First-principles data

With r²SCAN, we obtain for Sr3Rh6Bi5 (No. 59) a plasma energy of 2.57 eV, an rms Fermi velocity ⟨v_F²⟩^(1/2) of 3.09 ×10⁵ m/s, a product of electrical resistivity ρ and carrier mean free path λ of 24.5 ×10⁻¹⁶ Ω m², a minimum unscreened plasma frequency of 1.38 eV, a maximum Drude plasma frequency of 3.58 eV and a best-axis ρλ of 13.1 ×10⁻¹⁶ Ω m².

With r2SCAN+rVV10, we obtain for R-3m Sb(0001) on F-43m BeS(110) a shortest film–substrate distance of 3.44 angstrom and an interface dipole potential of 0.0837 eV.

With r²SCAN, we obtain for CaWON2 (No. 26) an enthalpy of formation of -1.57 eV atom⁻¹.

Calculations on MgInGa14 (Amm2) with r²SCAN yield an atomic volume of 18.9 Å³ per atom.

With EAM (force field), we obtain for AgAl4 (R-3m) (-1% uniaxial strain along [11-20]) (remark: without LO-TO splitting) a highest optical phonon frequency at Γ of 289 cm⁻¹.

Calculations on Nb2CSb MAX phase with HISS yield a lowest optical phonon frequency at Γ (imaginary shown as negative) of 95.85 cm⁻¹.

With r2SCAN+rVV10, we obtain for the 121Sb Mössbauer spectrum of RbV3Sb5 (P6/mmm) an average isomer shift relative to InSb of -1.04 mm/s.

With r2SCAN+rVV10 with HSE06 band edges, we obtain for a tetragonal HgCdTe2 (100) [zincblende (110)]/tetragonal ZnP2 (001) stack an Ev(film) - Ev(substrate) of 0.47 eV and an Ec(film) - Ec(substrate) of -1.22 eV.

Calculations on a P atom occupying a Si lattice site in strontium metasilicate (SrSiO3) (No. 221) with r2SCAN with HSE06 band edges yield a 300 K emission peak width (FWHM) for capture of a VBM hole by the -1 charge state of 0.89 eV.

Calculations on KGaSi3O8 (P-1) with r²SCAN yield a Vzz(K) of 1.89 ×10²¹ V/m², a η of the EFG at K of 0.93, an absolute value of eQV_zz/h at the potassium nucleus of 2.75 MHz, a highest nuclear quadrupole resonance frequency of potassium of 1.56 MHz, a Vzz(Ga) of -2.77 ×10²¹ V/m² and a η of the EFG at Ga of 0.50.

Calculations on InSnO3 (No. 162) (-0.8% (0001) biaxial strain) with PBEsol yield an onset of the high-absorption region (α ≥ 10/μm) of 2.673 eV, a reflectance at 589 nm of 16.77 %, an optical constant n at 589 nm of 2.350, an absorption index k at 589 nm of 0.268, an optical constant n at 193 nm of 1.792 and an absorption index k at 193 nm of 0.812.

Calculations on C6H8N6 (No. 15) with r2SCAN+rVV10 yield an electron effective mass along b of 2.6 m_0, an effective electron mass along a* of 3.6 m_0 and an electron effective mass along [001] of 22 m_0.

With r2SCAN with spin–orbit coupling, we obtain for Mn2RhGe (No. 216) an orbital contribution to the Rh magnetic moment with spins oriented along the a axis of -0.008 μ_B.

With r²SCAN, we obtain for Au2Ge2Bi (No. 139) a Bi 6s PDOS per atom integrated over occupied states of 2.0, a Bi 6s-band center vs. EF (occupied states) of -10.88 eV, a Bi 6p PDOS per atom integrated over occupied states of 3.0 and a Bi 6p-band center vs. EF (occupied states) of -2.93 eV.

With r2SCAN with HSE06 band edges, we obtain for an O vacancy defect in LiCuCO3 (No. 14) (Wyckoff site 4e at 0.44, 0.74, 0.62, growth conditions giving the lowest defect formation energy) (remark: further charges may be stable) a defect formation energy at the valence band maximum (q = +1) of 2.34 eV and a defect formation energy at the valence band maximum (q = 0) of 2.29 eV.

Calculations on MgVCrCuZnSn (C2/m) with r²SCAN yield an enthalpy of formation of -0.05 eV atom⁻¹.

Calculations on C12H21NO2 (No. 2) with r2SCAN+rVV10 yield a C 2p PDOS per atom integrated over occupied states of 3.0, a band center ε_2p − E_VBM of occupied C states of -3.96 eV, a H 1s PDOS per atom integrated over occupied states of 0.7, a band center ε_1s − E_VBM of occupied H states of -4.26 eV, an O 2p PDOS per atom integrated over occupied states of 4.5 and a band center ε_2p − E_VBM of occupied O states of -3.70 eV.

With r2SCAN+rVV10, we obtain for palladium selenite (PdSeO3) (No. 11) (-1.6% (001) biaxial strain) (remark: doubtful: the result may have an error that comes from the set-up or the analysis) an εzz (z normal to the (001) plane) of 2.482 %.

With PBEsol, we obtain for ceria (cerium dioxide) (No. 225) (ε_[001] = +1.5%, uniaxial) (remark: without LO-TO splitting) a highest optical phonon frequency at Γ of 438 cm⁻¹. When unstrained CeO2 (fluorite, Fm-3m) is measured, the highest zone-centre phonon is 465 cm⁻¹.

Calculations on H at an interstitial site in CaSn2F6 (No. 2) with r2SCAN+rVV10 with HSE06 band edges yield a (1-/1+) thermodynamic transition level above the valence band edge of 2.52 eV and a (1-/1+) thermodynamic transition level below the conduction band edge of 1.78 eV.

Calculations on Y2Ni3PdSi4 (No. 115) with r²SCAN yield an atomic volume of 15.2 Å³ per atom.

With r2SCAN with spin–orbit coupling, we obtain for holes in SrAgScTe3 (P21/m) (remark: The undoped crystal's own electrons and holes change the coefficient by 10 μV/K or more up to 10¹⁸ per cm³ at 600 K and up to 10¹⁹ at 900 K, and the second set's often at heavier doping and lower temperature too. Those values hang on the gap, and on giving electrons and holes the same relaxation time. r2SCAN usually makes a gap too narrow. HSE06 gives these bands a gap of 0.81 eV) a Seebeck coefficient S at T = 900 K and doping concentration 1e+18 cm⁻³ of 34 uV/K, a Seebeck coefficient S at T = 900 K and doping concentration 1e+19 cm⁻³ of 261 uV/K, a Seebeck coefficient S at T = 900 K and doping concentration 1e+20 cm⁻³ of 211 uV/K and a Seebeck coefficient S at T = 900 K and doping concentration 1e+21 cm⁻³ of 79 uV/K.

With r²SCAN, we obtain for the (13-1) facet of monoclinic copper germanium sulfide (remark: may be polar) a specific surface energy of 0.47 J/m2.

Calculations on Si4CGe3 (P3m1) with PBEsol yield a compression modulus of 90 GPa.